Computed values

We ran r²SCAN+rVV10 on NaAsS2 in Cc and found that its V/N is 23.0 Å3/atom. Experimentally, NaAsS2 (P21/c) has a volume of 23.13 Å³/atom (diffraction).

We ran PBE on famatinite (Cu$_3$S$_4$Sb) and found that its V/N is 20.0 Å3/atom. In experiments on Cu3S4Sb (I-42m), the volume is 19.49 Å³/atom (diffraction).

When Ga$_4$O$_{12}$P$_2$Zn in I-4 is calculated with r2SCAN, the V/N is 13.5 Å3/atom.

When Nb$_2$RuV in P4/mmm is calculated with PBE, the V/N is 15.8 Å3/atom.